Simulation summary

NiPtCo2Fe2 (P4/mmm) was studied in DFT-HSE06, where its magnetization M equals 1.9 μB/atom.

BeCu2SiS4 (I-4) was studied in r2SCAN+rVV10, where its magnetization M equals 0.0 μB/atom.

Within DFT-PBEsol, Pt7Sb (Fm-3m) is found to have a lowest zone-centre optic mode frequency (negative when imaginary) of 37.90 cm⁻¹.

Within r2SCAN+rVV10, RaN2H14B2 (Pnc2) is found to have a monolayer ionization energy of 6.98 eV, an electron affinity (EA) of a single layer of 0.89 eV, an out-of-plane distance between a layer's outermost nuclei of 6.36 Å, a bulk layer spacing d of 6.73 Å and a closest atomic contact between neighboring layers of 1.98 Å.

ThCr2Si2-type Co2TlSe2 was studied in DFT-r2SCAN, where its principal component of the electric field gradient at the thallium site equals -4.35 ×10²¹ V/m², its asymmetry parameter η of the Tl EFG tensor equals 0.52, its principal component of the electric field gradient at the cobalt site equals 8.75 ×10²¹ V/m², its asymmetry parameter η of the Co EFG tensor equals 0.35, its magnitude of C_Q(Co) equals 88.8 MHz and its highest Co NQR frequency equals 18.8 MHz.

ordered Sr0.75Ca0.25S (Cmmm) was studied in r2SCAN+rVV10, where its E_f equals -2.5 eV per atom.

Within DFT-HSE06, NpAcLaN4 (I4mm) is found to have a computed band gap of 2.0 eV.

IrV (Pm-3m) was studied in DFT-r2SCAN, where its cell volume per atom equals 14 Å^3/atom. In experiments on IrV (P4/mmm), the volume is 14.00 Å³/atom (diffraction).

Within SevenNet-l3i5 (machine-learned potential), Al2NiRh (P4/mmm) (remark: without LO-TO splitting) is found to have a maximum zone-center phonon frequency (no LO-TO splitting) of 353 cm⁻¹.

Within DFT-r2SCAN, calcium selenite (P21) is found to have an E_f of -2.0 eV per atom.

V2O11Se2 (C2/c) was studied in r2SCAN+rVV10, where its G equals 32 GPa and its elastic modulus equals 78 GPa.

InBaSr2 (P4mm) was studied in SevenNet-0 (machine-learned potential), where its lowest zone-centre optic mode frequency (negative when imaginary) equals 40.38 cm⁻¹.

Y2Sc3SiTe5 (C2/m) was studied in r2SCAN+SOC (remark: doubtful: it includes the strain energy of another functional's geometry), where its E_f equals -1.4 eV per atom.

orthorhombic perovskite calcium zirconium sulfide (at T = 600 K) was studied in DFT-r2SCAN, where its median mean free path Λ of thermal energy carriers equals 9.2 nm, its median v_g of heat-carrying phonons equals 2.7 km s⁻¹ and its τ_median of heat-conducting phonons equals 2.6 ps.

PtCoCuS4 (Imma) was studied in DFT-r2SCAN, where its number of 3p electrons per sulfur atom in filled states equals 4.6 and its VBM-referenced center of mass of the occupied S 3p partial DOS equals -4.14 eV.

Within learned potential, on a structure that it relaxed and DFT didn't, the (310) facet of Zn2Pt6Ni (C2/m) (slab: large) is found to have a H adsorption energy from a machine-learned potential (geometry optimized with that potential, not DFT) of -0.54 eV, an O adsorption energy from a machine-learned potential (geometry optimized with that potential, not DFT) of 0.95 eV and an adsorption energy of H relative to that of O from a machine-learned potential, on a structure relaxed with that potential rather than DFT of -1.49 eV.

imiterite HgAg2S2 was studied in DFT-HSE06, where its computed band gap equals 1.5 eV.

The 2p core orbital of titanium in γ-trititanium pentaoxide (reference: titanium, in space group 194) was studied in DFT-r2SCAN, where its binding energy E_B (E_F = 0) equals 454.34 eV, its core-level ΔE_b equals 0.54 eV, its initial-state contribution to the core-level shift equals 1.78 eV and its final-state part of the XPS binding energy shift equals -1.25 eV.

The (001) facet of Sn2In2Mg5 (C2/m) (12.4 Å thick layer) was studied in r2SCAN+SOC, where its vacuum work function equals 3.7 eV.

Within r2SCAN+rVV10, C3H9ClN2O2 (P21) is found to have a m_e* of 4.30 m_0.

Within DFT-r2SCAN, Ga4CdP4S (R3m) is found to have a ratio of bulk to shear moduli (K/G) of 1.76, a longitudinal acoustic velocity of 5.77 km s⁻¹, a speed of sound (transverse waves) of 3.28 km s⁻¹, a v_m of 3.65 km s⁻¹, a Θ_D of 393 K and a lower limit of lattice thermal conductivity of 0.90 W/m-K.

Within r2SCAN with HSE06 band edges, an yttrium vacancy (VY) in ScYO2Se (P21/m) (defect formation energy minimized over growth conditions) (remark: further charges may be stable) is found to have an E_form (E_F at midgap) of 1.89 eV.

Within r2SCAN+rVV10 and r2SCAN, La6MgGe2Se14 (P3) is found to have a k²_max (thickness-shear mode) of 5.5 %, a maximum e_31,f of 0.76 C/m² and a highest figure of merit for piezoelectric energy harvesting of 3.4 GPa.

Sr4IrGe (C2/c) was studied in DFT-r2SCAN, where its shortest Sr–Ir bond length equals 3.07 Å and its shortest Sr–Ge bond length equals 3.28 Å.